Computed values

Q: What does the study of a defect (r2SCAN, against HSE06's band edges) give for a vacant scandium site in scheelite-type ScVO$_{4}$ (space group I4$_{1}$/a, tetragonal)?
A: The defect's formation energy in mid-gap, under the growth that favours it is 3.60 eV.

Task: estimate the r2SCAN + SOC result for free holes in orthorhombic BaYAuSe$_{3}$ (space group Cmcm, orthorhombic).
Answer: highest power factor over relaxation time (300 K) 5.0 ×10¹⁰ W/(m K² s), highest power factor over relaxation time (600 K) 14 ×10¹⁰ W/(m K² s) and highest power factor over relaxation time (900 K) 24 ×10¹⁰ W/(m K² s)

Task: estimate the DFT (r2SCAN) result for a (110)-oriented half-Heusler MgCuSb surface (remark: on (110), with the saddle 0.24 eV below the gas).
Answer: barrier to splitting gaseous H2O in r2SCAN 0.00 eV

Q: What does DFT (r2SCAN) give for Ba4PdGa4 (space group P42/nmc)?
A: The mean Bader basin volume (Ba) is 33.3 Å³, the mean Bader basin volume (Pd) is 24.7 Å³ and the mean Bader basin volume (Ga) is 33.3 Å³.

Q: What does r2SCAN+U give for a (010)-oriented β-CrPO$_{4}$ surface (half a plane of Cr termination above 2 O)?
A: The outer atoms move out from slab middle (Cr) is -1.37 Å.

Task: estimate the DFT (r2SCAN) result for a neutral vacant samarium site in hexagonal Sm$_{2}$Fe$_{12}$P$_{7}$ (space group P-6, hexagonal) (site 1d at 1/3 2/3 0.5, Sm-rich).
Answer: unrelaxed formation energy 3.48 eV and change of net moment without 4f moments 0.6 μB

Task: estimate the r2SCAN + SOC result for tetragonal RbKLi$_{2}$S$_{2}$ (space group P4mm, tetragonal).
Answer: valence spin splitting 0.00 meV and conduction spin splitting 0.00 meV

Task: estimate the r2SCAN+rVV10 result for C6H4PbS2 (space group P21/c).
Answer: distance to the next valence band 0.00 eV

Task: estimate the DFT-PBEsol result for hexagonal Ni$_{3}$In$_{2}$Bi (space group P-6m2, hexagonal).
Answer: density of states within about 0.4 eV of the Fermi level 0.513 states/eV per atom

Task: estimate the r2SCAN shifted to the HSE06 gap + SOC result for TlAgCu2Br4 (space group I222).
Answer: onset of direct absorption at 1 per μm 3.50 eV, computed onset above band gap 0.54 eV, onset of direct absorption at 10 per μm 3.87 eV, direct absorption at 589 nm 0.00 per μm and efficiency of an ideal solar cell 0.5 μm thick by direct absorption 1.9 %

Task: estimate the r2SCAN+rVV10 result for a MgGeP$_{2}$(001) [I-42d]/Ge(100) [Fd-3m] stack.
Answer: shortest distance across 2.37 Å

Q: What does r2SCAN+rVV10 with HSE06 band edges give for SrTiO$_{3}$(110) [Pm-3m] grown on LiO(11-20) [P6$_{3}$/mmc]?
A: The valence offset (film less substrate) is 0.15 eV and the conduction offset (film less substrate) is -0.88 eV.

Q: What does DFT (r2SCAN) give for rhombohedral InSbO$_{3}$ (space group R3m, rhombohedral)?
A: The lowest optical phonon at the zone centre (negative if imaginary) is 157.0 cm⁻¹, the mean electronic relative permittivity is 4.095, the long-wavelength refractive index (mean over directions) is 2.024 and the birefringence (extraordinary less ordinary index) is -0.067.

Q: What does DFT (r2SCAN) give for hexagonal La$_{5}$Mg (space group P-62m, hexagonal)?
A: The field gradient Vzz (Mg) is 0.07 ×10²¹ V/m², the field gradient's asymmetry (Mg) is 0.00, the quadrupole coupling size (Mg) is 0.336 MHz and the highest NQR line (Mg) is 0.101 MHz.

Task: estimate the hybrid DFT (HSE06) result for triclinic BaAg$_{2}$GeTeS$_{3}$ (space group P1, triclinic).
Answer: computed least direct gap 1.31 eV, computed band gap with spin-orbit coupling 1.30 eV and computed least direct gap with spin-orbit coupling 1.30 eV

Q: What does HISS give for tetragonal BaNi2As2 (space group I4/mmm)?
A: The computed band gap is 0.00 eV.
Measurements on it find a band gap of 0 eV (metallic, no gap).

Task: estimate the DFT (r2SCAN) result for monoclinic BaWN$_{3}$ (space group P2, monoclinic).
Answer: energy above hull 86 meV/atom, cohesive energy 5.62 eV/atom, density 6.50 g/cm³ and formation energy with spin-orbit coupling -0.733 eV/atom

Task: estimate the AM05 result for tetragonal FeRh$_{4}$AuGa$_{2}$ (space group P4/mmm, tetragonal).
Answer: net moment 0.59 μB/atom

Task: estimate the r2SCAN with HSE06 band edges result for chlorine substituting for oxygen in triclinic ZnTaO$_{3}$F (space group P-1, triclinic) (site 2i at 0.21 0.38 0.9).
Answer: transition level above valence band (+1/0) 4.87 eV, transition level below conduction band (+1/0) 1.10 eV, transition level above valence band (0/-1) 5.78 eV and transition level below conduction band (0/-1) 0.19 eV

Q: What does r2SCAN with HSE06 band edges give for a vacant gallium site in cubic Ga$_{7}$AlAs$_{8}$ (space group F-43m, cubic) (site 4a at 0 0 0)?
A: The unpaired electrons (charge -2) is 1 and the unpaired electrons (charge -3) is 0.00.

Q: What does r2SCAN shifted to the HSE06 gap give for AgNb2F11 (space group Ibam)?
A: The onset of direct absorption at 1 per μm is 4.17 eV, the computed onset above band gap is 0.05 eV, the onset of direct absorption at 10 per μm is 4.46 eV, the direct absorption at 589 nm is 0.00 per μm and the efficiency of an ideal solar cell 0.5 μm thick by direct absorption is 0.0 %.

Q: What does r2SCAN+rVV10 give for C12H12CoN4O4 (space group C2/c)?
A: The energy above hull is 161 meV/atom, the cohesive energy is 5.06 eV/atom and the density is 1.76 g/cm³.

Task: estimate the DFT (r2SCAN) result for a random solid solution of Zn$_{2}$V$_{1.5}$P$_{0.5}$O$_{7}$ (space group C2/m, monoclinic).
Answer: mixing energy -7.8 meV/atom, interaction parameter -0.230 eV per shared site, density 4.20 g/cm³ and volume above Vegard's law 2.2 %

Q: What does r2SCAN + SOC give for tetragonal VFeCoRh (space group I-4m2, tetragonal)?
A: The orbital moments (spins along a, Co) is 0.071 μB.